1. NaCl-type BaO: LDA mean linear thermal expansivity at 300 K 12.64 ×10⁻⁶ K⁻¹, Grüneisen parameter at 300 K 1.712, isobaric heat capacity at 300 K 47.68 J/(mol K), entropy at 298.15 K 70.24 J/(mol K); vs observed: linear thermal expansion coefficient = 17.8 10⁻⁶/K (B1, 293 to 1148 K), Grüneisen parameter = 1.555 (rock salt, 280 K), heat capacity = 47.3 J/(mol K) (298.15 K), standard entropy = 70.2 J/(mol K) (298 K)
2. zinc blende GaSb (#216): PET-OMAD-S (machine-learned potential) mean linear thermal expansivity at 300 K 6.751 ×10⁻⁶ K⁻¹, Grüneisen parameter at 300 K 0.698, isobaric heat capacity at 300 K 47.88 J/(mol K), entropy at 298.15 K 78.62 J/(mol K); vs observed: linear thermal expansion coefficient = 6.02 10⁻⁶/K (zincblende, 300 K), Grüneisen parameter = 0.75 (high-temperature value, thermal expansion), heat capacity = 48.5 J/(mol K) (298.15 K), standard entropy = 76.1 J/(mol K) (298 K)
3. AlB2P3 (#44): PET-OMAD-S (machine-learned potential) mean linear thermal expansivity at 300 K 4.793 ×10⁻⁶ K⁻¹, Grüneisen parameter at 300 K 0.898, isobaric heat capacity at 300 K 103.80 J/(mol K), entropy at 298.15 K 84.18 J/(mol K)
4. cubic CdS (#216): PBEsol mean linear thermal expansivity at 300 K 3.632 ×10⁻⁶ K⁻¹, Grüneisen parameter at 300 K 0.435, isobaric heat capacity at 300 K 46.32 J/(mol K), entropy at 298.15 K 72.66 J/(mol K); vs observed: CdS (P63mc): standard entropy = 69 J/(mol K) (298 K); CdS (hexagonal, P63mc): linear thermal expansion coefficient = 4 10⁻⁶/K (300 K); CdS (wurtzite, P63mc): Grüneisen parameter = -0.8 (low-temperature limit, from thermal expansion), heat capacity = 48.6 J/(mol K) (single crystal, 298 K)
5. B2 ScIr (Pm-3m): PET-OMAD-S (machine-learned potential) mean linear thermal expansivity at 300 K 8.538 ×10⁻⁶ K⁻¹, Grüneisen parameter at 300 K 1.770, isobaric heat capacity at 300 K 47.10 J/(mol K), entropy at 298.15 K 63.68 J/(mol K)
6. fcc Ag: PBEsol mean linear thermal expansivity at 300 K 16.81 ×10⁻⁶ K⁻¹, Grüneisen parameter at 300 K 2.447, isobaric heat capacity at 300 K 25.32 J/(mol K), entropy at 298.15 K 41.26 J/(mol K); vs observed: linear thermal expansion coefficient = 18.9 10⁻⁶/K (298 K, CRC Handbook value), Grüneisen parameter = 2.5 (298 K, thermal expansion), heat capacity = 25.3 J/(mol K) (fcc, 293 K), standard entropy = 42.55 J/(mol K) (native silver, 298 K)
7. ordered Al0.5Ga0.5P (#115): PET-OMAD-S (machine-learned potential) mean linear thermal expansivity at 300 K 3.812 ×10⁻⁶ K⁻¹, Grüneisen parameter at 300 K 0.529, isobaric heat capacity at 300 K 42.74 J/(mol K), entropy at 298.15 K 48.58 J/(mol K)
8. rock-salt PbTe (Fm-3m): PBEsol mean linear thermal expansivity at 300 K 18.08 ×10⁻⁶ K⁻¹, Grüneisen parameter at 300 K 1.992, isobaric heat capacity at 300 K 50.96 J/(mol K), entropy at 298.15 K 108.40 J/(mol K); vs observed: linear thermal expansion coefficient = 19.8 10⁻⁶/K (300 K), Grüneisen parameter = 2.03 (rocksalt, temperature-independent value, diffraction), heat capacity = 50.2 J/(mol K) (rocksalt, 300 K), standard entropy = 110 J/(mol K) (altaite, 298.15 K)
9. W (#229): PET-OMAD-S (machine-learned potential) mean linear thermal expansivity at 300 K 5.204 ×10⁻⁶ K⁻¹, Grüneisen parameter at 300 K 1.829, isobaric heat capacity at 300 K 24.00 J/(mol K), entropy at 298.15 K 33.84 J/(mol K); vs observed: linear thermal expansion coefficient = 4.4 10⁻⁶/K (bcc), Grüneisen parameter = 1.54 (293 K), heat capacity = 24.3 J/(mol K) (bcc, 298.15 K), standard entropy = 7.8 cal/(mol K) (Na type (bcc), 298 K)
10. rock salt CsF: LDA mean linear thermal expansivity at 300 K 24.93 ×10⁻⁶ K⁻¹, Grüneisen parameter at 300 K 1.551, isobaric heat capacity at 300 K 50.04 J/(mol K), entropy at 298.15 K 88.72 J/(mol K); vs observed: linear thermal expansion coefficient = 31.7 10⁻⁶/K (B1, 303 to 348 K), Grüneisen parameter = 1.49 (NaCl structure, 298 K, thermal expansion data), heat capacity = 12.21 cal/(mol K) (298 K), standard entropy = 92.8 J/(mol K) (298.15 K, evaluated compilation)
11. CuAlTe2 (I-42d): PET-OMAD-S (machine-learned potential) mean linear thermal expansivity at 300 K 6.831 ×10⁻⁶ K⁻¹, Grüneisen parameter at 300 K 0.799, isobaric heat capacity at 300 K 94.28 J/(mol K), entropy at 298.15 K 154.08 J/(mol K); vs observed: linear thermal expansion coefficient = 9.13 10⁻⁶/K (chalcopyrite, powder, 298 K, average over directions, (2a+c)/3, X-ray diffraction)
12. rock salt CsBr (#225): PET-OMAD-S (machine-learned potential) mean linear thermal expansivity at 300 K 38.89 ×10⁻⁶ K⁻¹, Grüneisen parameter at 300 K 1.581, isobaric heat capacity at 300 K 52.28 J/(mol K), entropy at 298.15 K 117.86 J/(mol K); vs observed: CsBr (CsCl type, Pm-3m): Grüneisen parameter = 2.05 (270 K, thermal expansion); CsBr (Pm-3m): linear thermal expansion coefficient = 47.2 10⁻⁶/K (single crystal), heat capacity = 52.93 J/(mol K) (298 K), standard entropy = 113.1 J/(mol K) (298 K)
13. Zn2SeO (#115): PBEsol mean linear thermal expansivity at 300 K 6.482 ×10⁻⁶ K⁻¹, Grüneisen parameter at 300 K 0.780, isobaric heat capacity at 300 K 90.44 J/(mol K), entropy at 298.15 K 123.48 J/(mol K)
14. B2 ScCd (Pm-3m): PET-OMAD-S (machine-learned potential) mean linear thermal expansivity at 300 K 13.92 ×10⁻⁶ K⁻¹, Grüneisen parameter at 300 K 1.543, isobaric heat capacity at 300 K 48.98 J/(mol K), entropy at 298.15 K 79.72 J/(mol K)
15. B3Sb2As (#44): PBEsol mean linear thermal expansivity at 300 K 4.399 ×10⁻⁶ K⁻¹, Grüneisen parameter at 300 K 0.828, isobaric heat capacity at 300 K 109.68 J/(mol K), entropy at 298.15 K 114.54 J/(mol K)
16. NaCl-type LuN: PBEsol mean linear thermal expansivity at 300 K 8.014 ×10⁻⁶ K⁻¹, Grüneisen parameter at 300 K 1.697, isobaric heat capacity at 300 K 41.78 J/(mol K), entropy at 298.15 K 46.92 J/(mol K)